DFT results

According to r2SCAN, hexagonal Cd4Ga2O7 [P6_3/mmc] has a mean atomic volume of 13.6 Å^3/atom.
According to r²SCAN+U+rVV10, Rb3MoBr6 [P21/c] has a mean atomic volume of 35.7 Å^3/atom.
At the WC level, In2Al3P4Sb [Imm2] shows a mean atomic volume of 23.9 Å^3/atom.
At the r²SCAN+D4 level, InGa3As4 [Pmm2] (-1% biaxial strain in the (010) plane) shows a mean atomic volume of 23.5 Å^3/atom.
At the AM05 level, tetragonal SrPtSi3 [I4mm] shows a mean atomic volume of 18.2 Å^3/atom.
At the r2SCAN level, tetragonal K2Na4Be2O5 [P4_2/mnm] shows a mean atomic volume of 13.4 Å^3/atom.
At the LDA level, rhombohedral NaAlS2 [R3m] shows a mean atomic volume of 18.8 Å^3/atom.
According to PBEsol, trigonal GaAl2As3 [P3m1] (biaxially strained by +3.6% in the (0001) plane) has a mean atomic volume of 24.2 Å^3/atom.
According to r2SCAN, orthorhombic Cm2PN4 [Pnma] has a mean atomic volume of 12.8 Å^3/atom.
According to r²SCAN+rVV10, Ba3Al2As4 [C2/c] has a mean atomic volume of 29.8 Å^3/atom.
According to PBEsol, monoclinic RbLi3Ga4H4 [Pm] has a mean atomic volume of 18.1 Å^3/atom.
According to r²SCAN+rVV10, hexagonal W2MoTe2S4 [P-6m2] has a mean atomic volume of 20.9 Å^3/atom.
According to vdW-DF-cx, tetragonal Ca3CuON2 [P4/mmm] has a mean atomic volume of 14.6 Å^3/atom.
At the r²SCANh level, wurtzite SiGe (at 4 GPa) shows a mean atomic volume of 20.3 Å^3/atom.
At the r2SCAN level, cubic Cu4ZrTe4 [P-43m] shows a mean atomic volume of 24.9 Å^3/atom.
At the r2SCAN level, rhombohedral K2Na2Ta3WO12 [R3m] shows a mean atomic volume of 12.3 Å^3/atom.
At the PBEsol level, tetragonal CoSi2 [I4/mcm] (at 4.5 GPa) shows a mean atomic volume of 11.6 Å^3/atom. Experiment gives CoSi2 (Fm-3m) at ambient pressure a volume of 12.87 Å³/atom (diffraction).
At the r2SCAN level, tetragonal Zn4Ag3 [I4/mmm] shows a mean atomic volume of 15.4 Å^3/atom.
According to r2SCAN, trigonal Nb3TiC2Ge2 [P3m1] has a mean atomic volume of 14.1 Å^3/atom.
At the HSE06 level, orthorhombic La3Al2 [Immm] shows a mean atomic volume of 29.4 Å^3/atom.
At the r2SCAN level, monoclinic BaV3O8 [C2/m] shows a mean atomic volume of 15.1 Å^3/atom.
At the MACE-MPA-0 (machine-learned potential) level, Co4PtNi3 [C2/m] shows a mean atomic volume of 11.7 Å^3/atom.
According to PBEsol, tetragonal Pt4Ni5 [I4/mmm] has a mean atomic volume of 12.6 Å^3/atom.
According to PBEsol, tetragonal Mg2Zn3Se5 [I-4m2] has a mean atomic volume of 23.8 Å^3/atom.
According to r2SCAN, Pa(SO4)3 [P63/m] has a mean atomic volume of 13.4 Å^3/atom.
At the MACE-MPA-0 (machine-learned potential) level, orthorhombic NiPt2AgAl4 [Pmmm] (remark: doubtful: it relaxed to a cell whose proportions differ from the given one's by over 8%) shows a mean atomic volume of 14.3 Å^3/atom.
According to r2SCAN, Zr2Ru3Al [P4/mmm] has a mean atomic volume of 16.0 Å^3/atom.
At the SevenNet-0 (machine-learned potential) level, monoclinic K2OsRuF12 [C2] shows a mean atomic volume of 19.8 Å^3/atom.
According to r²SCAN+D4, orthorhombic WTe2O7 [Pmn2_1] has a mean atomic volume of 15.7 Å^3/atom.
According to r²SCAN+rVV10, C22F14 [C2/m] (at 8 GPa) has a mean atomic volume of 9.6 Å^3/atom. As measured, C22F14 (C2/m) at ambient pressure has a volume of 12.50 Å³/atom (diffraction).
At the PET-MAD-S 1.6 (machine-learned potential) level, orthorhombic CsPbBr3 [Pnma] (+1.6% uniaxial strain along [010]) shows a mean atomic volume of 38.6 Å^3/atom. Experimentally, unstrained CsPbBr3 (Pnma) has a volume of 39.83 Å³/atom (diffraction).
According to GFN1-xTB (tight binding), trigonal TaW3S3Se5 [P3m1] has a mean atomic volume of 17.9 Å^3/atom.